Simulation summary

Within r2SCAN, tetragonal PdIrSc<sub>2</sub> (P4/mmm, tetragonal) is found to have a B<sub>0</sub> of 150 GPa. Within PET-OMAD-S+D3(BJ) (machine-learned potential), bismuthinite (Bi<sub>2</sub>S<sub>3</sub>) (under biaxial strain of +3% in the (100) plane) is found to have an atomic volume of 23.7 Å3/atom. In experiments on unstrained Bi2S3 (Pnma), the volume is 25.11 Å³/atom (diffraction). monoclinic RuCa<sub>2</sub>K<sub>3</sub>O<sub>6</sub> (C2/m, monoclinic) was studied in HSE06, where its calculated E<sub>g</sub>^dir equals 3.11 eV. Within HSE06 + spin-orbit coupling, hole transport in trigonal CeLi<sub>2</sub>P<sub>2</sub> (P-3m1, trigonal) is found to have a highest power factor normalised by the relaxation time at 300 K of 24 ×10¹⁰ W/(m K² s), a highest power factor normalised by the relaxation time at 600 K of 70 ×10¹⁰ W/(m K² s) and a highest power factor normalised by the relaxation time at 900 K of 110 ×10¹⁰ W/(m K² s). Within r2SCAN+rVV10 and r2SCAN, monoclinic In<sub>2</sub>MgTe<sub>2</sub>Se<sub>2</sub> (C2, monoclinic) (remark: signs depend on the cell's orientation) is found to have a piezoelectric coefficient d<sub>34</sub> of 5.5 pC/N and a piezoelectric coefficient d<sub>36</sub> of 2.5 pC/N. MnZnSi (P4/nmm) was studied in optB88-vdW (remark: not the ground state), where its average DOS within approximately ±0.2 eV of the Fermi level equals 0.510 states/eV per atom, its spin polarisation near the Fermi level equals -3.60 % and its largest local magnetic moment (spin contribution) equals 1.804 Bohr magnetons. Within r2SCAN+rVV10, rhombohedral AlIrCa<sub>2</sub> (R3m, rhombohedral) is found to have an electric field gradient V<sub>zz</sub> at Al of 4.17 ×10²¹ V/m², an asymmetry parameter η of the Al EFG tensor of 0.00, a magnitude of the Al quadrupole coupling constant of 14.8 MHz and a highest Al NQR frequency of 4.43 MHz. orthorhombic TaSr<sub>2</sub>Li<sub>3</sub>N<sub>4</sub> (Pnnm, orthorhombic) was studied in r2SCAN, where its E_above_hull equals 0.0 meV/atom, its E<sub>coh</sub> per atom equals 4.63 eV atom⁻¹, its crystallographic density D<sub>x</sub> equals 5.29 g/cm^3 and its formation energy with SOC equals -1.086 eV atom⁻¹. Within optB86b-vdW, Pd2AuZn3 (P4/mmm) (+0.5% biaxial strain in the (001) plane) is found to have an average DOS within approximately ±0.2 eV of the Fermi level of 0.305 states/eV per atom, an energy difference ΔE with respect to the unstrained lattice of 0.131 meV/atom and an average in-plane normal stress (+ tensile, − compressive) of 0.228 GPa. Within HSE06 + spin-orbit coupling, monoclinic Sn<sub>2</sub>Zn<sub>2</sub>Sb<sub>3</sub>P (C2, monoclinic) is found to have an electrical conductivity per relaxation time σ/τ of the undoped material at 300 K of 2.3e-05 ×10¹⁸ per Ω m s, an electrical conductivity per relaxation time σ/τ of the undoped material at 600 K of 0.015 ×10¹⁸ per Ω m s and an electrical conductivity per relaxation time σ/τ of the undoped material at 900 K of 0.18 ×10¹⁸ per Ω m s. tetragonal CoLaGeN (P4/nmm, tetragonal) was studied in r2SCAN, where its atomic volume equals 15.9 Å3/atom. Within WC, hexagonal PdYP (P6<sub>3</sub>/mmc, hexagonal) is found to have a modulus of rigidity (Hill average) of 50.60 GPa, a Young's modulus (Voigt–Reuss–Hill average) of 133.8 GPa, an elastic tensor component C<sub>11</sub> of 235.2 GPa, an elastic tensor component C<sub>12</sub> of 128.9 GPa, an elastic tensor component C<sub>13</sub> of 78.26 GPa and an elastic tensor component C<sub>33</sub> of 145.5 GPa. tetragonal MoSrS<sub>4</sub> (I4<sub>1</sub>/a, tetragonal) was studied in r2SCAN+D3(BJ)-ATM, where its min. optical phonon freq. at Γ (imag. as negative) equals 27.15 cm^-1. P-3m1 HfSe2(0001) on F-43m CdTe(110) was studied in r2SCAN+rVV10, where its work of separation equals 0.19 J m-2, its shortest film–substrate distance equals 3.64 angstrom and its interface dipole barrier equals 0.05 eV. Ba2Mg12Ge7 (P-3) was studied in r2SCAN shifted to the HSE06 gap, where its calculated absorption onset relative to the band gap equals 0.29 eV, its threshold energy for direct absorption of 10 per micrometer equals 1.42 eV, its absorption coefficient at 589 nm from direct transitions equals 54 per μm and its ideal solar cell efficiency for a 0.5 μm thick absorber with direct absorption only equals 8.5 %. Within r2SCAN, rhombohedral CaBiTiP<sub>3</sub>O<sub>12</sub> (R3c, rhombohedral) is found to have a formation enthalpy of -2.56 eV atom⁻¹. hexagonal BiCrTb<sub>3</sub>Nd<sub>3</sub>Te (P-6, hexagonal) (double counting: fixed, bands: r2scan, kelvin: 600) was studied in r2SCAN+DMFT at 600 K with a fixed double counting, paramagnetic (remark: 4f levels left out; 4f moments left out), where its PM-state E<sub>gap</sub> (DMFT) equals 0.0 eV, its local magnetic moment at long times in dynamical mean-field theory equals 2.13 Bohr magnetons and its instantaneous local moment (DFT+DMFT) equals 3.02 Bohr magnetons. Within r2SCAN, orthorhombic Zn<sub>6</sub>IrCo (Pmm2, orthorhombic) is found to have a magnetic moment per atom of 0.00 μB per atom. Within r2SCAN, CsLiPtF6 (P312) is found to have a calculated VBM–CBM gap of 3.30 eV. orthorhombic Nb<sub>4</sub>AsP<sub>3</sub> (Pmm2, orthorhombic) (under biaxial strain of -1.5% in the (001) plane) was studied in PET-MAD-S 1.6 (machine-learned potential), where its min. optical phonon freq. at Γ (imag. as negative) equals 81.18 cm^-1. tetragonal ZnCuAgGeTe<sub>4</sub> (I-4, tetragonal) was studied in r2SCAN+rVV10, where its B<sub>0</sub> equals 53 GPa. rhombohedral Zn<sub>4</sub>TeSe<sub>3</sub> (R3m, rhombohedral) was studied in HSE06 + spin-orbit coupling, where its σ<sub>a</sub>/τ (undoped, 900 K) equals 0.0019 ×10¹⁸ per Ω m s and its conductivity-to-relaxation-time ratio (undoped, c direction, 900 K) equals 0.0012 ×10¹⁸ per Ω m s. Within PBEsol, monoclinic Ni<sub>6</sub>Pt<sub>4</sub>CoFe<sub>3</sub> (Pm, monoclinic) is found to have an atomic volume of 12.3 Å3/atom. Within r2SCAN, Eu4N2HBr (R-3m) is found to have a 5d-projected local density of states at the Fermi level per eV per europium atom of 0.12, a 4f-projected local density of states at the Fermi level per eV per europium atom of 1.22, a 2p-projected local density of states at the Fermi level per eV per nitrogen atom of 0.12, a 1s-projected local density of states at the Fermi level per eV per hydrogen atom of 0.008 and a 4p-projected local density of states at the Fermi level per eV per bromine atom of 0.032. tetragonal GaNiIr<sub>2</sub> (P4/mmm, tetragonal) was studied in PBEsol+DMFT, where its largest persistent d-electron local moment in the paramagnet equals 0.164 Bohr magnetons, its maximum instantaneous local moment of a d shell equals 1.067 Bohr magnetons and its quasiparticle mass enhancement equals 1.233. RbAmS4 (P4/nbm) was studied in r2SCAN+rVV10, where its calculated total gap width in the non-metallic spin channel equals 1.99 eV. tetragonal BrKORb2 (P4/mmm) was studied in r2SCAN+rVV10, where its electron density-of-states effective mass equals 0.37 m_0, its effective density of states at the conduction band edge at 300 K equals 5.7e+18 per cm³, its CB1–CB2 separation equals 1.37 eV, its effective mass of a hole (m*<sub>h</sub>) equals 1.4 m_0, its effective hole mass for density of states calculations equals 4.1 m_0 and its effective density of states at the valence band edge at 300 K equals 2.1e+20 per cm³. Within r2SCAN, tetragonal Sc<sub>2</sub>La<sub>2</sub>Ge<sub>2</sub>O (I4/mmm, tetragonal) is found to have a magnetic moment per atom of 0.24 μB per atom. Within LDA, Heusler TiFe2Sn (Fm-3m) is found to have a min. optical phonon freq. at Γ (imag. as negative) of 238.5 cm^-1. Within r2SCAN+rVV10 with HSE06 band edges, tetragonal AgGaSe<sub>2</sub>(110) with a monoclinic Nb<sub>2</sub>Se<sub>3</sub>(10-1) overlayer (remark: this method failed a lab check: a barrier's change between two metals on one substrate) is found to have an n-type SBH of 0.17 eV and a p-type SBH of 1.21 eV. 1T-VSe<sub>2</sub> was studied in r2SCAN+rVV10, where its atomic volume equals 20.5 Å3/atom. monoclinic HgAg<sub>2</sub>GeS<sub>4</sub> (Pc, monoclinic) was studied in r2SCAN, where its electronic contribution to the dielectric constant from r2SCAN equals 7.23.